First-principles data

compound  space group  system  experiment  theory  remark  result
SrBr2  #62  (100)-oriented surface, Br termination above Br and Sr, from the bulk band edges  -  r2SCAN+rVV10  -  surface ionization energy 7.0 eV
MgO  #136  uniaxial strain ε = -0.5% along [110]  unstrained MgO (rocksalt, Fm-3m): highest zone-centre phonon = 396 cm⁻¹ (single crystal, 300 K, infrared spectroscopic ellipsometry)  DFT-PBEsol  without LO-TO splitting  top optical phonon 608 cm⁻¹
MnSb3(PO4)4  Pm  -  -  r2SCAN+U  -  states at the Fermi level 0.15 per eV per atom
BaSi2B2O8  Pnma  -  -  DFT-r2SCAN  -  electron Frohlich coupling 2.57; electron polaron binding 177 meV; electron polaron mass 0.89 m_e; hole Frohlich coupling 12.3; mean longitudinal polar phonon 66 meV
ScRhCuAu  #47  -  -  r2SCAN+SOC  -  density of states within about 0.2 eV of the Fermi level 0.136 states/eV per atom
LiNbIrIn  #216  -  -  DFT-r2SCAN  -  volume 16 Å³ per atom
L12 Fe3Ga  -  biaxially strained by -1% in the (001) plane  -  vdW-DF2  without LO-TO splitting  top optical phonon 263 cm⁻¹
ThRu4P12  Im-3  -  -  DFT-r2SCAN  -  energy above hull 0.0 meV/atom; cohesive energy 5.00 eV/atom; density 6.36 g/cm³; formation energy with spin-orbit coupling -0.779 eV/atom
Ba10Bi3Sb3  #189  -  -  r2SCAN+rVV10  -  other spins edge below the valence band top 0.10 eV; other spins edge above the conduction band bottom 0.19 eV
BeCdSi2P4  #40  -  -  r2SCAN+rVV10  -  density of states within about 0.4 eV of the Fermi level 0.112 states/eV per atom
PtBi/6H-SiC(000-1) metal-semiconductor junction  -  -  -  DFT-r2SCAN  -  interface energy 0.78 J/m²
Na2TaH6  #189  -  -  DFT-r2SCAN  -  shear modulus 30 GPa; Young's modulus 76 GPa
aragonite-type EuCO3  -  at T = 300 K  -  DFT-r2SCAN  -  frequency below which heat is carried (50%) 48 cm-1
wurtzite-derived Mg2SbN3  Cmc21  V on Mg's site  -  r2SCAN with HSE06 band edges  further charges may be stable  transition level above valence band (+3/+2) 0.64 eV; transition level below conduction band (+3/+2) 2.06 eV; transition level above valence band (+2/+1) 1.51 eV; transition level below conduction band (+2/+1) 1.19 eV
MgZn5O6  Pm  neutral Zn vacancy (site 2 of 5), 24-atom cell  -  HSEsol  -  calculated widest gap near the Fermi level 1.774 eV; calculated gap between filled and empty levels 0.193 eV; net spin moment of the cell 2 μB; largest spin moment on one atom 0.537 μB
LiPd2Pb  #225  -  -  DFT-r2SCAN  -  nearest neighbours (Li–Pd) 2.78 Å; nearest neighbours (Pd–Pb) 2.78 Å
CuAgHgSiSeTe3  #1  fixed NaAgHgSiSeTe3 cell  -  PET-OMAD-S (machine-learned potential)  without LO-TO splitting  top optical phonon 380 cm⁻¹
Li3IrH6  #62  -  -  DFT-r2SCAN  -  distance to the next valence band 0.00 eV
amorphous zinc-tin-oxygen (28.6 at.% Zn, 14.3 at.% Sn and 57.1 at.% O)  -  -  -  r2SCAN+rVV10  a learned potential made the glass  harmonic heat capacity (500 K) 0.506 J/(g K); harmonic heat capacity (600 K) 0.520 J/(g K)
HgSn4  #191  (11-20)-oriented surface  -  DFT-r2SCAN  -  work function 4.1 eV
BaPd2GaSb  #129  -  -  DFT-r2SCAN  -  states at the Fermi level 0.56 per eV per atom
La5Re2O12  C2/m  -  -  r2SCAN shifted to the HSE06 gap  -  refractive index at long wavelengths 2.48; electronic permittivity 6.17; refractive index at 589 nm 2.15; birefringence at long wavelengths 0.898; birefringence at 589 nm 0.160; onset of direct absorption at 1 per μm 1.24 eV
Sc2HfN3  #164  -  -  DFT-r2SCAN  -  elastic constant (C11) 478 GPa; elastic constant (C12) 111 GPa; elastic constant (C13) 112 GPa; elastic constant (C33) 466 GPa; elastic constant (C44) 179 GPa; elastic constant (C14) 2.2 GPa
ZrGeTe4  Cmc21  holes  -  HSE06 with spin–orbit coupling  -  Seebeck coefficient at 300 K (doping 1e+18 per cm³) 372 μV/K; Seebeck coefficient at 300 K (doping 1e+19 per cm³) 187 μV/K; Seebeck coefficient at 300 K (doping 1e+20 per cm³) 73 μV/K; Seebeck coefficient at 300 K (doping 1e+21 per cm³) 30 μV/K